At the r²SCAN level, AlLiSi₂As₄ (space group Pna2₁, orthorhombic) shows a net magnetic moment of 0.00 μB/atom.
According to r2SCAN, against HSE06's band edges, As substituting for S (As_S) in copper beryllium gallium sulfide (CuBe₂GaS₄) (space group I4̄2m, tetragonal) has a defect's acceptor level, above the valence-band top of 1.39 eV and a defect's deepest level, from the nearer band edge of 1.39 eV.
At the r2SCAN+rVV10 level, Pb3Te2At2 (space group C2/m) shows an electron density of states mass of 0.37 m_e, an effective density of conduction states at 300 K of 5.7e+18 per cm³, a distance to the next conduction band of 0.38 eV, a hole mass of 0.22 m_e, a hole density of states mass of 0.54 m_e and an effective density of valence states at 300 K of 1e+19 per cm³.
According to r2SCAN+rVV10, a tetragonal Ga₂AsP(100) [zincblende (110)]/monoclinic Sr₂B₂O₅(100) junction, lattice match 3 has a work of separation of 0.705 J/m², a shortest distance across of 1.87 Å and an interface dipole of 1.41 eV.
At the r²SCAN level, calcium platinum phosphide (CaPt₄P₆) (space group C2/c, monoclinic) shows a distance to the next valence band of 0.22 eV.
According to PBEsol, francium sodium lithium selenide (Fr₂NaLiSe₂) (space group P4̄m2, tetragonal) has a calculated smallest direct gap of 1.909 eV.
According to HSE06, Mo₂Hf₂KRbCs₂N₈ (space group Pca2₁, orthorhombic) has a formation energy of -0.76 eV/atom.
At the r²SCAN level, Sr2YAgS4 (space group P2/m) shows a nearest neighbours (Y–S) of 2.76 Å, a nearest neighbours (Ag–S) of 2.86 Å and a nearest neighbours (Sr–S) of 2.91 Å.
At the r2SCANh level, magnesium cadmium oxide (MgCdO₂) (space group Pmmn, orthorhombic) (on the lattice of MgZnO2) shows a calculated smallest direct gap of 4.059 eV.
According to PBEsol, sodium nickel zinc oxide (Na₂NiZnO₄) (space group P2/m, monoclinic) (+1.2% uniaxial strain along [100]) has a lowest optical phonon at the zone centre (negative if imaginary) of 121.1 cm⁻¹.
According to r²SCAN, Mg4Pd2InGa (space group P-6m2) has an interband ε2 (0.5 eV) of 42, an interband ε2 (0.75 eV) of 20, an interband ε2 (1 eV) of 11, an interband ε2 (1.25 eV) of 9.9, an interband ε2 (1.5 eV) of 14 and an interband ε2 (2 eV) of 19.
At the r²SCAN level, GeSi₇ (space group R3̄m, rhombohedral) shows a volume of 20.4 Å³/atom.
According to r²SCAN, Ag₂Te₃O₈ (space group P2₁/c, monoclinic) has a formation energy of -0.82 eV/atom.
At the r²SCAN level, the Mg-Pt-In compound MgPt₄In₃ (space group I4/mmm, tetragonal) shows a colour CIELAB (L*) of 82, a colour CIELAB (a*) of -1, a colour CIELAB (b*) of 12 and a colour CIELAB (C*) of 12.
At the HSE06 level, a pair made of a substitutional C impurity and an interstitial O atom (C_Si–Oᵢ) in diamond cubic Si shows a binding energy (positive if they attract) (C_Si(0) + O_i(0) → C_Si–O_i(0)) of 0.56 eV.
According to PBEsol, Cr (space group Fm3̄m, cubic) has a density of states within about 0.2 eV of the Fermi level of 1.815 states/eV per atom, a mean Fermi velocity of 3.302 10⁵ m/s and an energy relative to the bcc structure of 410.7 meV/atom.
According to r²SCAN, barium lanthanum rhodium oxide (Ba₃LaRhO₆) (space group R3̄c, rhombohedral) has a bulk modulus of 103 GPa.
At the r²SCAN level, Hf₃ScC₂Se₂ (space group P3m1, trigonal) shows a field gradient Vzz (Sc) of 0.53 ×10²¹ V/m², a field gradient's asymmetry (Sc) of 0.00, a quadrupole coupling size (Sc) of 2.80 MHz and a highest NQR line (Sc) of 0.601 MHz.
According to r²SCAN, the Tm-Ni-Ga compound TmNiGa (space group Pnma, orthorhombic) has a permittivity at 633 nm (ε1) of -3.2 and a permittivity at 633 nm (ε2) of 19.
According to r2SCAN + SOC, yttrium silver telluride (YAgTe₂) (space group P4̄2₁m, tetragonal) has a valence spin splitting of 1 meV, a valence spin splitting coefficient α of 0.11 eV Å and a conduction spin splitting of 0.00 meV.
According to PET-OMat-S (machine-learned potential), a (112̄0) slab of Co-Pd compound CoPd (space group P6̄m2, hexagonal) (4.0 Å film) has a surface energy of 1.81 J/m2.
At the r2SCAN+rVV10 level, the Pr-Mn-Bi compound Pr₃MnBi₅ (space group P6₃/mcm, hexagonal) shows a volume of 29.1 Å³/atom. In the lab, it shows a volume of 28.43 Å³/atom (193 K, diffraction).
At the r2SCAN+rVV10 level, a L12 ScRh₃(111)/fcc Rh(111) junction shows a work of separation of 5.00 J/m², a shortest distance across of 2.66 Å and a contact potential of -0.857 eV.
At the r2SCAN+U shifted to the HSE06 gap level, orthorhombic perovskite CrScO₃ shows a refractive index at 589 nm (along a) of 2.25, a refractive index at 589 nm (along b) of 2.19 and a refractive index at 589 nm (along c) of 2.22.
At the r2SCAN+rVV10 with HSE06 band edges level, La substituting for Sr (La_Sr) in strontium thorium bromide (SrThBr₆) (space group Pmma, orthorhombic) (remark: further charges may be stable; Its formation energy is below zero at every Fermi level, so either the crystal takes up this defect in bulk, or a competing phase that would limit it isn't listed) shows an emission width at 300 K (hole capture at charge 0) of 0.41 eV.
At the r2SCAN+rVV10 level, an orthorhombic CrB(111)/tetragonal CuAlS₂(101) junction (remark: this method failed a lab check: work of separation) shows a work of separation of 1.29 J/m².
At the r2SCAN+rVV10 level, barium bismuth antimonide (Ba₈Bi₅Sb) (space group I4̄, tetragonal) (remark: metallic, and in good metals electrons carry most of the heat) shows a bulk over shear modulus of 2.02, a longitudinal sound speed of 2.73 km/s, a transverse sound speed of 1.49 km/s, a mean sound speed of 1.66 km/s, a Debye temperature of 142 K and a minimum lattice thermal conductivity of 0.26 W/(m K).
At the r²SCAN level, barium lutetium oxide (Ba₂Lu₂O₅) (space group Ima2, orthorhombic) (at 600 K) shows a lattice thermal conductivity within one 100 nm grain (a) of 1.2 W/(m K), a lattice thermal conductivity within one 100 nm grain (b) of 1.2 W/(m K) and a lattice thermal conductivity within one 100 nm grain (c) of 1.2 W/(m K).
According to r2SCAN+U, MgFeRhO4 (space group P4122) has a mean phonon frequency (Mg) of 339 cm-1, a mean phonon frequency (Fe) of 264 cm-1, a mean phonon frequency (Rh) of 258 cm-1 and a mean phonon frequency (O) of 469 cm-1.
According to HSE06, the tetragonal MoBaO₄(110) surface (terminated by O over O, from the bulk band edges) has a surface ionization energy of 8.21 eV.
According to r²SCAN, Zn₂SSe (space group C2, monoclinic) has a mean electronic relative permittivity of 5.908 and a long-wavelength refractive index (mean over directions) of 2.431.
At the HSE06 level, Hf on La's site next to a vacancy of La in hexagonal La2O3 (space group P-3m1) (remark: shallow levels aren't counted) shows a highest stable charge of 1 e.